DFT results

| crystal | symmetry | system | functional | remark | result | experiment |
|---|---|---|---|---|---|---|
| Bi2Te2O7 | C2/m | +2% uniaxial strain along [100], other dimensions held | PBEsol | without LO-TO splitting | top zone-centre optical mode 675 cm^-1 | - |
| TaRuCoPt | Pmmm | Mn substituting for Co, 1 in 8 | PBEsol | - | density of states N(E) averaged over approximately EF ± 0.4 eV 0.768 states/eV per atom; near-EF spin polarization -1.73 %; total magnetization of the cell 1.81 μ_B; maximum atom-resolved spin moment 2.095 μ_B | - |
| Ba3Mg2 | P-3m1, no. 164 | - | r2SCAN | - | ⟨ε2^inter⟩ (800–2500 nm) 21 | - |
| KBe2GaF8 | C2/m, no. 12 | - | r2SCAN | - | n-type DOS effective mass 0.75 m0; effective density of states at the conduction band edge at 300 K 1.6e+19 cm⁻³; splitting between the lowest and second-lowest conduction bands 2.49 eV; mh* 12 m0; hole DOS mass mdh 17 m0; effective density of states in the valence band at 300 K 1.8e+21 cm⁻³ | - |
| Ag2HgGeTeSe3 | Cm | - | r2SCAN+rVV10 | - | mass per unit volume 6.53 g/cm³; decomposition energy ΔEd (compound minus competing phases) 30 meV atom⁻¹; cohesive energy per atom 2.90 eV/atom; DOS at EF 0.01 per eV per atom | - |
| Li2MnP4O12 | Pnma, no. 62 | - | r2SCAN+U | - | hole effective mass along the b axis 38 m0; m*h,∥c 42 m0 | - |
| AuCu3-type LuPt3 | - | - | r2SCAN | - | electronic density of states at the Fermi level N(EF) 0.74 per eV per atom | - |
| Si5O(PO4)6 | R-3 | holes | r2SCAN + spin-orbit coupling | The holes are so heavy that they may hop rather than move in bands, which the calculation assumes | maximum power factor per unit relaxation time (PF/τ) at 300 K 8.3 ×10¹⁰ W/(m K² s); maximum power factor per unit relaxation time (PF/τ) at 600 K 8.9 ×10¹⁰ W/(m K² s); maximum power factor per unit relaxation time (PF/τ) at 900 K 8.7 ×10¹⁰ W/(m K² s) | - |
| TlBiTe2(10-14) [R-3m]/K2PdCl6(110) [Fm-3m] | - | - | r2SCAN+rVV10 | - | ideal work of separation 0.27 J m⁻²; minimum atom–atom distance between film and substrate 2.91 Å; interface dipole potential -1.42 eV | - |
| La2TaNbN4O2 | Pm, no. 6 | same cell size and shape as Y2TaNbN4O2 | HSE06 | - | mean nearest-neighbour distance 2.028 Å; mean bond length between the La site and its 8 nearest neighbours 2.541 Å | - |
| Pb(AsF6)F | P-1 | - | r2SCAN+rVV10 | - | splitting of the top two valence bands 0.52 eV | - |
| ZrIr | Cmcm, no. 63 | - | PET-OMat-S (machine-learned potential) | - | mean atomic volume 17.9 Å3/atom | ZrIr (Pm-3m): volume 18.26 Å³/atom (diffraction) |
| Tl2HgSnTe4 | I-42m | - | r2SCAN+rVV10 | - | K/μ 1.84; longitudinal speed of sound 2.42 km/s; shear-wave speed cs 1.36 km/s; average speed of sound 1.51 km/s; θD 141 K; minimum lattice contribution to the thermal conductivity 0.28 W/mK | - |
| Sr3LaPd4 | P4/mmm, no. 123 | - | r2SCAN | - | unit cell dimension a 3.696 Å; length of lattice vector c 14.87 Å | - |
| LaPtZnAl2 | P4/nmm, no. 129 | - | r2SCAN | - | calculated band gap with SOC 0.00 eV | - |
| Ru3AlGe2 | P4/mmm, no. 123 | - | r2SCAN | - | reflectance at a wavelength of 450 nm 49 %; reflectance at a wavelength of 550 nm 43 %; reflectance at a wavelength of 633 nm 37 %; reflectance at a wavelength of 650 nm 35 % | - |
| C2H9N4O4P | Cc | - | HSE06+D3 | - | calculated smallest direct gap 6.595 eV | - |
| ScMgPtCu | F-43m, no. 216 | - | r2SCAN | - | N(EF) including spin-orbit coupling 0.51 per eV per atom; SOC-corrected cohesive energy 4.39 eV/atom | - |
| magnesium indium sulfide | R-3m, no. 166 | - | rev-vdW-DF2 | - | electron effective mass m* 0.17 m0 | - |
| Sc3CoIn2(110) surface | P4/mmm, no. 123 | 4.5 Å thin film | HSE06 | - | net spin moment 0.07 Bohr magnetons per atom | - |
| NaSrCoH6 | F-43m | - | HSE06 | - | electron effective mass m* 0.75 m0 | - |
| BaInAs(001) surface | Pnma, no. 62 | - | r2SCAN+rVV10 | - | E_vac − EF 3.51 eV | - |
| Ru4Cu5Al3 | P3m1, no. 156 | - | HSE06 | - | calculated band gap 0.00 eV | - |
| CaNiSi4O10 | P2, no. 3 | - | r2SCAN+U shifted to the HSE06 gap | - | refractive index nb at 589 nm 1.63; refractive index at 589 nm at 34° to the c axis 1.64; refractive index at 589 nm in a direction 34° from the a axis 1.65 | - |